DFT results

compound; symmetry; system; method; remark; result; lab value
Bi2CuFeO6; R3; -; r²SCAN+U shifted to the HSE06 gap; -; "long-wavelength refractive index 3.01; electronic contribution to the dielectric constant 9.07; index of refraction at 589 nm 3.27; long-wavelength birefringence 0.101; Δn at 589 nm 0.040; direct-transition absorption onset at α = 1 × 10⁴ cm⁻¹ 1.72 eV"; -
ScCoSn; Cmcm; -; r²SCAN; -; "average net Bader charge per Sc atom 1.43 e; average net Bader charge per Co atom -0.68 e; average net Bader charge per Sn atom -0.75 e"; -
Y2RhSbO7; Imma, orthorhombic; at 600 kelvin; r²SCAN; -; "phonon thermal conductivity 4.1 W/m-K; κ_L (isotopically pure) 4.1 W/m-K; κ_ph with boundary scattering for 100 nm grains 2.9 W/m-K; lattice thermal diffusivity α_L 1.3 mm²/s; heat capacity at constant volume (C_v) 3.14 MJ/(m³ K); heat-capacity-weighted phonon–phonon linewidth in per cent of frequency 4.7"; -
potassium nonahydridorhenate(VII); P-62m, hexagonal; holes in the valence band; HSE06 with spin–orbit coupling; The holes are so heavy that they may hop rather than move in bands, which the calculation assumes; "maximum power factor divided by relaxation time at 300 K 4.2 ×10¹⁰ W/(m K² s); maximum power factor divided by relaxation time at 600 K 5.1 ×10¹⁰ W/(m K² s); maximum power factor divided by relaxation time at 900 K 5.3 ×10¹⁰ W/(m K² s)"; -
Fe3AsN; I4/mcm, tetragonal; -; r²SCAN with spin–orbit coupling; -; "N orbital moment for magnetization along the c axis 0.003 Bohr magnetons; N orbital magnetic moment (spin quantization axis along a) 0.002 Bohr magnetons"; -
Ba2SrInC; P4/mmm, tetragonal; -; MS-PBEl; -; computed E_gap 0.00 eV; -
Sr2ZnSn3; P6_3/mmc, hexagonal; -; r²SCAN; -; bulk modulus B 41 GPa; -
gadolinium orthoferrite (GdFeO3); -; -; GGA-PBE; -; formation energy from the elements -2.38 eV/atom; formation enthalpy -1360 kJ/mol (298.15 K, solid-state electrochemical cells and DSC)
Li3BS3; Pnma; Cr on Li's site, site 8d at 0.17 0.51 0.6, in the growth that favours it most; r²SCAN with HSE06 band edges; further charges may be stable; formation energy ΔE_f with the Fermi level at the center of the bandgap 2.10 eV; -
Fe2NbSb; Pmn21; -; r²SCAN+rVV10; -; formation energy from the elements 0.05 eV/atom; -
La3AgN; Cmcm, orthorhombic; -; r²SCAN+rVV10; -; mean atomic volume 25.8 A^3/atom; -
Y5Co2Bi; I4/mcm, tetragonal; -; r²SCAN; metallic, and in good metals electrons carry most of the heat; "ratio of bulk to shear moduli (K/G) 2.25; longitudinal speed of sound 3.76 km s⁻¹; shear sound velocity 1.98 km s⁻¹; average sound speed v_avg 2.22 km s⁻¹; Debye temperature θ_D 225 K; theoretical minimum κ_L 0.50 W/m-K"; -